DFT results

crystal; symmetry; system; method; remark; result; measured
Ag6InSb; I4/mmm; -; OFR2; -; enthalpy of formation 0.0 eV/atom; -
TaW2B4 (tantalum tungsten boride); No. 71; -; GGA-PBEsol; doubtful: two programs disagree under PBEsol; "imaginary refractive index (589 nm) 4.515; imaginary refractive index (193 nm) 2.304"; -
Hf2TiGeO8; No. 65; -; GGA-PBEsol; -; lowest zone-center optical phonon frequency (negative if imaginary) -72.02 cm^-1; -
La-Zn-Ga compound La2ZnGa2; No. 12; -; HSE; -; density of electronic states g(E) within roughly 0.4 eV on either side of the Fermi level 0.482 states/eV per atom; -
BaMg2Sb2 (barium magnesium antimonide); No. 139; calculated at 600 K; r2SCAN+rVV10; -; "median group velocity of heat-carrying phonons along the direction of highest thermal conductivity 1.4 km s⁻¹; median lifetime of heat-carrying phonons along the direction of highest thermal conductivity 1.5 ps"; -
YCu4Zn2; I4/mmm; +1.5% biaxial strain in the (001) plane; r²SCAN; -; "a-axis lattice constant 6.488 angstrom; unit-cell edge length c 4.903 angstrom; calculated density 7.625 g/cm^3; average distance from each atom to its closest neighbor 2.512 angstrom; shortest Y–neighbor distance in the first coordination shell 2.850 angstrom; longest Y bond length in the first coordination shell 3.005 angstrom"; -
In3Ga2As5; I-4m2; -; GGA-PBEsol; without LO-TO splitting; highest phonon wavenumber at q = 0 (without LO–TO splitting) 251 cm^-1; In0.6Ga0.4As (alloy, F-43m): highest zone-centre phonon 255 cm⁻¹ (far-infrared reflectivity)
TlCrI4 (thallium chromium iodide); No. 15; -; r2SCAN+U+rVV10; -; enthalpy of formation -0.5 eV/atom; -
P63mc BeO(10-10)/R-3m CuAlO2(11-20) interface; -; -; r2SCAN+rVV10 with HSE06 band edges; -; "valence band step from CuAlO2 to BeO -3.15 eV; conduction band step from CuAlO2 to BeO 2.95 eV"; -
Pd2Au8In; C2/m; -; r²SCAN; -; "occupation n_4d per Pd atom 9.5; normalized first moment of the occupied Pd 4d projected density of states about EF -2.20 eV; occupation n_5d per Au atom 9.7; normalized first moment of the occupied Au 5d projected density of states about EF -4.45 eV; occupation n_5s per In atom 1.3; normalized first moment of the occupied In 5s projected density of states about EF -6.45 eV"; -
AgAuGa2Se4 (silver gold gallium selenide); No. 82; Mg substitutional on Ag (MgAg), 1 of 5 replaced; PET-OMat-S (machine-learned potential); -; energy of substitution -1.6 eV; -
Mo4Ni2C; Fd-3m; -; r²SCAN; -; "λ 0.60; proportion of the total e-ph coupling strength λ carried by the three lowest-lying branches 4 %; superconducting transition temperature 3.6 K; anisotropic Tc 3.8 K; Tc (McMillan) 3.9 K; Allen–Dynes Tc 4.1 K"; -
Zr3NiPd3As4; Pm; -; r²SCAN; -; "Zr 4d contribution to N(EF) in states per eV per Zr atom 0.25; Ni 3d contribution to N(EF) in states per eV per Ni atom 0.19; Pd 4d contribution to N(EF) in states per eV per Pd atom 0.071; As 4s contribution to N(EF) in states per eV per As atom 0.004; As 4p contribution to N(EF) in states per eV per As atom 0.069"; -
Ti-Ir-Zn compound TiIrZn2; No. 11; -; r²SCAN; -; "reflectance at 450 nm 49 %; reflectance at 550 nm 49 %; reflectance at 633 nm 53 %; reflectance at 650 nm 53 %"; -
Ga2Te2S; No. 44; -; r2SCAN+rVV10; -; "occupation n_4s per Ga atom 1.1; Ga 4s-band center vs. VBM (occupied states) -7.01 eV; occupation n_4p per Ga atom 1.8; occupation n_5s per Te atom 1.7; Te 5s-band center vs. VBM (occupied states) -10.78 eV; occupation n_5p per Te atom 4.2"; -
TbPO4; I41/amd; N on O's site; r2SCAN with HSE06 band edges; 4f levels left out; "ε(+1/0) − Ev 1.44 eV; donor ionization energy (+1/0) 6.44 eV; acceptor ionization energy (0/-1) 2.86 eV; Ec − ε(0/-1) 5.02 eV"; -
Sc2FeRu4RhB2; No. 127; -; r²SCAN; -; "EFG Vzz (Ru) 3.70 ×10²¹ V/m²; quadrupole asymmetry parameter for ruthenium 0.14; magnitude of the Ru quadrupole coupling constant 41.1 MHz; highest nuclear quadrupole resonance frequency of ruthenium 12.3 MHz; EFG Vzz (Rh) -10.5 ×10²¹ V/m²; quadrupole asymmetry parameter for rhodium 0.31"; -
Ag-Au-Zn compound Ag2Au3Zn; No. 123; -; PET-OMat-S (machine-learned potential); -; lowest zone-center optical phonon frequency (negative if imaginary) 43.46 cm^-1; -
CoSbAs; No. 31; -; HSE; -; calculated bandgap energy 0.0 eV; -
La3Ga5NbO14 (lanthanum gallium niobium oxide); No. 5; -; r²SCAN; -; valence-band effective DOS at 300 K 9.2e+20 per cm³; -
Pca21 ZrO2(100) on I41/a ZrGeO4(001); -; -; r2SCAN+rVV10; -; "interfacial work of separation 3.08 J m⁻²; minimum atom–atom distance between film and substrate 2.14 angstrom; interface dipole Δ 0.0593 eV"; -
L21 HfMnRh2; -; -; r²SCAN; -; "local magnetic moment on Hf -0.03 Bohr magnetons; local magnetic moment on Mn 4.10 Bohr magnetons; local magnetic moment on Rh 0.40 Bohr magnetons"; -
Co2(AsO4)Cl; P21/m; -; r2SCAN+U; -; "rms vibrational amplitude of Co in the a direction at 298 K 0.084 angstrom; r.m.s. amplitude of vibration of cobalt parallel to the b axis at 298 K 0.078 angstrom; rms thermal displacement of Co atoms parallel to c at 298 K 0.095 angstrom; rms vibrational amplitude of As in the a direction at 298 K 0.074 angstrom; r.m.s. amplitude of vibration of arsenic parallel to the b axis at 298 K 0.069 angstrom; rms thermal displacement of As atoms parallel to c at 298 K 0.072 angstrom"; -
Ni2Pd3O8 (nickel palladium oxide); No. 166; temperature: 300; r2SCAN+U; -; "four-phonon contribution to the total scattering rate of heat-carrying phonons at 300 K (BTE, r2SCAN+U) 5.3 %; phonon mean free path at 50% cumulative lattice thermal conductivity at 300 K (BTE, r2SCAN+U) 46.2 nm; enhancement of lattice thermal conductivity by isotopic purification at 300 K (r2SCAN+U) 2.3 %"; -
LiPuO2; P21/c; -; r2SCAN+U; -; "EFG Vzz (Li) 0.41 ×10²¹ V/m²; quadrupole asymmetry parameter for lithium 0.58; magnitude of the Li quadrupole coupling constant 0.401 MHz; highest nuclear quadrupole resonance frequency of lithium 0.211 MHz"; -
tetragonal BaO2; No. 139; -; r²SCAN; -; "hole Fröhlich mass 3.3 mₑ; electron Fröhlich mass 0.62 mₑ"; -
BaCuAgSb2; I-4m2; -; r2SCAN+rVV10; -; "ε2 at 3 eV excluding the intraband (Drude) term 11; ε2 at 5 eV excluding the intraband (Drude) term 6.6"; -
Nb-Rh-Pt compound NbRh4Pt4; No. 139; -; r²SCAN; -; "calculated density 16.09 g/cm^3; energy relative to competing phases -21 meV/atom; cohesive energy per atom 6.04 eV/atom; DOS(EF) 0.79 per eV per atom"; -
AgAsS; No. 62; -; HSE; -; "calculated widest band gap in the vicinity of the Fermi level 0.586 eV; calculated E_LUMO − E_HOMO 0.586 eV"; -
Rh-Pd-In compound RhPdIn2; No. 123; -; r²SCAN; metallic, and in good metals electrons carry most of the heat; "electron thermal conductivity ke at 300 K (WF law) 50 W m-1 K-1; B/G 4.69; P-wave velocity VP 4.26 km s⁻¹; transverse speed of sound 1.73 km s⁻¹; Debye velocity 1.96 km s⁻¹; Debye temp. 228 K; minimum lattice thermal conductivity 0.65 W m-1 K-1"; -
YRu2Si2 (yttrium ruthenium silicide); No. 139; (001) face, outermost layer Si, subsurface 2 Ru; r²SCAN; -; E_vac − EF 5.0 eV; -
2D heterostructure GaTe/W0.25Mo0.75Te2; -; -; r2SCAN+rVV10; -; "Eb 14.1 meV/Å²; vertical distance between the layers 3.88 angstrom; interface dipole Δ -0.0315 eV"; -